Simulation summary

DFT (LDA) predicts that PdF2-type CoF2 (spin-parallel state) has a density of electronic states g(E) within roughly 0.4 eV on either side of the Fermi level of 1.153 states/eV per atom, a degree of spin polarisation around EF of -99.75 % and a maximum local spin moment of 2.553 Bohr magnetons. Measurements on CoF2 (rutile, P42/mnm) find an ordered moment of 2.57 μB (powder, for Co, neutron diffraction). r2SCAN+rVV10 gives C14H18N2S6 (space group No. 2) a volume of 11 A^3/atom. Measurements on it find a volume of 10.94 Å³/atom (100 K, diffraction). vdW-DF gives ordered Hg0.5Mg0.5Se (space group No. 160) (using the HgMgS2 cell parameters) a calculated Eg of 0.7 eV. DFT-HSE06 predicts that Co(HSeO3)2·2H2O (space group No. 14) has a highest Co on-site moment magnitude within atom-centered spheres of 2.63 Bohr magnetons. DFT-HSE06 gives B on C's site next to N on C's site in 4H-SiC (space group P63mc) a pair binding energy ((B_C-N_C)¹⁺ from B_C⁰ + N_C¹⁺, positive means attraction) of 0.13 eV and a pair binding energy ((B_C-N_C)⁰ from B_C¹⁻ + N_C¹⁺, positive means attraction) of 0.52 eV. DFT-r2SCAN gives Co2GaSbTa2 (space group No. 122) a hole Fröhlich coupling constant of 0.294, a hole-polaron binding energy Eb of 12 meV, a m* (hole polaron) of 0.81 m_e and an averaged LO-phonon energy ELO of 40 meV. DFT-r2SCAN gives Ag3F7Ti (space group No. 160) a shortest Ti–F bond length of 1.92 Å and a shortest Ag–F bond length of 2.37 Å. DFT-r2SCAN predicts that Al9Ga3O19Sr (space group No. 194) has a volume of 9 A^3/atom. r2SCAN+rVV10 gives MgZn2Te3 (space group Cc) a highest principal lattice thermal conductivity (LTC) at room temperature from an r2SCAN phonon BTE calculation of 12.49 W/m·K. r2SCAN+rVV10 gives the (310) facet of CdHg2SSe2 (space group No. 36) a γ_surf of 0.3 J/m^2. DFT-r2SCAN predicts that C2LaMnRu (space group No. 119) has a principal component of the electric field gradient at the carbon site of -0.44 ×10²¹ V/m² and an electric field gradient asymmetry η at the carbon nucleus of 0.86. r2SCAN+rVV10 with HSE06 band edges gives Nb(110) [Im-3m] on LaLuO3(100) [Pnma] (remark: this method failed a lab check: a barrier's change between two metals on one substrate) a Schottky barrier to the conduction band of 2.00 eV and a Schottky barrier to the valence band of 4.56 eV. DFT-HSE06 gives Cl6Co2Zn (space group No. 15) a calculated Eg of 4.5 eV. r2SCAN + spin-orbit coupling gives holes in LaSeF (space group P63/mmc) a thermoelectric power at 600 K and a carrier density of 1e+18 cm⁻³ of 619 μV K⁻¹, a thermoelectric power at 600 K and a carrier density of 1e+19 cm⁻³ of 422 μV K⁻¹, a thermoelectric power at 600 K and a carrier density of 1e+20 cm⁻³ of 232 μV K⁻¹ and a thermoelectric power at 600 K and a carrier density of 1e+21 cm⁻³ of 85 μV K⁻¹. HSE06 + spin-orbit coupling predicts that Nb3PbS6 (space group No. 193) has a thermoelectric power of the undoped crystal parallel to the a axis at room temperature of 12 μV K⁻¹, a thermoelectric power of the undoped crystal parallel to the a axis at 600 K of 23 μV K⁻¹, a thermoelectric power of the undoped crystal parallel to the a axis at 900 K of 34 μV K⁻¹, a Seebeck coefficient Sc of the undoped material at room temperature of 14 μV K⁻¹, a Seebeck coefficient Sc of the undoped material at 600 K of 28 μV K⁻¹ and a Seebeck coefficient Sc of the undoped material at 900 K of 46 μV K⁻¹. r2SCAN+rVV10 predicts that Zr2PTe2 (space group R-3m) has a ⟨q_Bader⟩(Zr) of 1.70 e, a ⟨q_Bader⟩(P) of -1.83 e and a ⟨q_Bader⟩(Te) of -0.79 e. DFT-r2SCAN gives ScRh2Sn (space group Fm-3m) a calculated Eg of 0.0 eV. r2SCAN+rVV10 with HSE06 band edges gives V_S in S2Sr3Te (space group No. 71) (remark: further charges may be stable) a no-phonon line energy for electron trapping by the defect in charge state +2 of 1.63 eV, a Franck–Condon relaxation energy on electron trapping by the +2 charge state of 0.51 eV, an average phonon energy ⟨ħω⟩ for electron trapping at a defect of charge +2 of 18 meV, a Huang–Rhys factor S (lower bound, electron capture, q = +2) of 27.6, a classical electron capture barrier ΔEb (initial charge +2) of 0.62 eV and an emission peak energy for radiative electron capture in charge state +2 of 1.12 eV. r2SCAN+rVV10 gives ordered CdSe0.5S0.5 (space group No. 156) (at T = 300 K) a lattice contribution to the thermal conductivity of 6.4 W/m·K, an isotopically pure lattice thermal conductivity of 6.5 W/m·K, a polycrystalline lattice thermal conductivity (100 nm grain size) of 3.3 W/m·K, a thermal diffusivity α (lattice only) of 4.3 mm²/s, a volumetric heat capacity at constant volume of 1.47 MJ/(m³ K) and a specific-heat-weighted anharmonic phonon linewidth in percent of frequency of 1.9. r2SCAN+rVV10 gives C30H32Cl2Cu2N6O2S2 (space group No. 12) a bulk-to-shear modulus ratio of 2.12, a longitudinal wave velocity of 4.09 km s⁻¹, a shear wave velocity of 2.20 km s⁻¹, a mean sound velocity vm of 2.46 km s⁻¹, a Debye temperature of 344 K and a κ_min of 1.0 W/m·K. DFT-HSE06 predicts that C9H8N2O (space group No. 4) has a calculated minimum direct band gap of 3.44 eV and a calculated band gap including spin-orbit coupling of 3.40 eV. r2SCAN+rVV10 predicts that a neutral Co-on-Ti antisite in ScTi2Co3 (space group P4/mmm) (24-atom cell) has a density of electronic states g(E) within roughly 0.4 eV on either side of the Fermi level of 0.508 states/eV per atom, a degree of spin polarisation around EF of 33.00 %, a total spin magnetic moment of the cell of 11.03 Bohr magnetons and a maximum local spin moment of 2.098 Bohr magnetons. HSE06+D3 gives ordered InOCl0.5Br0.5 (space group No. 25) a volume of 21 A^3/atom. DFT-r2SCAN predicts that AlCo (space group No. 198) has a volume of 12 A^3/atom.